First-principles data

compound	symmetry	system	expt.	theory	remark	result
ordered Mg$_{0.8}$Hg$_{0.2}$S	R3m	hole-type charge carriers	-	r2SCAN + spin-orbit coupling	-	Seebeck coefficient α for a doping density of 1e+18/cm³ at 300 K 565 uV/K; Seebeck coefficient α for a doping density of 1e+19/cm³ at 300 K 367 uV/K; Seebeck coefficient α for a doping density of 1e+20/cm³ at 300 K 171 uV/K; Seebeck coefficient α for a doping density of 1e+21/cm³ at 300 K 25 uV/K
gamma-H$_2$CdO$_2$	-	substitutional zinc on the cadmium site (Zn$_\text{Cd}$), on 1 of 6 sublattice sites	H2CdO2 (P-3m1): band gap 4.45 eV (nanostructure, 40 nm, optical absorption)	PBE0	-	calculated widest DOS gap near the Fermi level E$_F$ 4.263 eV; calculated gap between the highest occupied and lowest unoccupied levels 4.263 eV
hexagonal ZnTe	P6$_3$mc	(10$\bar{1}$0)-plane biaxial strain: +1.2%	unstrained ZnTe (F-43m): electronic permittivity 7.28; unstrained ZnTe (cubic, point group -43m, F-43m): refractive index 3.06 (single crystal, at 589 nm)	AM05+U	doubtful	relative permittivity ε$_r$ (electronic contribution, averaged over directions) 8.283; long-wavelength refractive index n$_∞$ averaged over polarisation directions 2.878
luzonite (Cu$_3$AsS$_4$)	-	substitutional gallium on the arsenic site (Ga$_\text{As}$), on 1 of 5 sublattice sites	-	PET-MAD-S 1.6 (machine-learned potential)	-	substitution energy E$_{sub}$ -1.93 eV
Ba$_2$Sb$_2$Te$_5$	P2$_1$2$_1$2$_1$	-	-	HSEsol	the crystal is unstable	negative of the reaction energy for O$_2$ uptake 5.54 eV per molecule
CaTeO4	Pbcn	-	-	r2SCAN	-	mass per unit volume 4.65 g/cm3; decomposition energy (negative if stable) -50 meV per atom; E$_{coh}$ 4.59 eV/atom
CrF$_5$	C2/m	-	-	rev-vdW-DF2	-	maximum site-projected spin moment 0.956 μB
RhHg2	P4/mmm	-	-	r2SCAN	-	bare Drude plasma energy 5.30 eV; lowest bare plasma energy over all polarisations 4.75 eV; plasmonic quality factor −ε$_1$/ε$_2$ at 633 nm 0.25; solar absorptance at zero transmittance 42 %; luminous transmittance T$_{lum}$ for a 10 nm thin film 52 %; average interband ε₂ between 800 and 2500 nm 21
CoFe$_2$	Cmcm	-	-	r2SCAN + spin-orbit coupling	-	Co orbital moment for magnetization along the a axis 0.062 μB; Co orbital moment for magnetization along the b axis 0.061 μB
WCaSrBaO$_6$	F$\bar{4}$3m	-	-	HSE06	-	calculated energy gap 4.27 eV
Mg$_5$Y$_3$	Cmmm	-	-	r2SCAN	-	E$_{form}$ -0.09 eV/atom
YSc2S3	P-3m1	-	-	r2SCAN	metallic, and in good metals electrons carry most of the heat	carrier thermal conductivity LσT at 300 K calculated with PBEsol 29 W/mK; B/G 1.87; compressional wave velocity 6.62 km s⁻¹; shear wave velocity 3.70 km s⁻¹; mean acoustic wave velocity 4.11 km s⁻¹; Debye temperature θ$_D$ 461 K; minimum lattice thermal conductivity 1.1 W/mK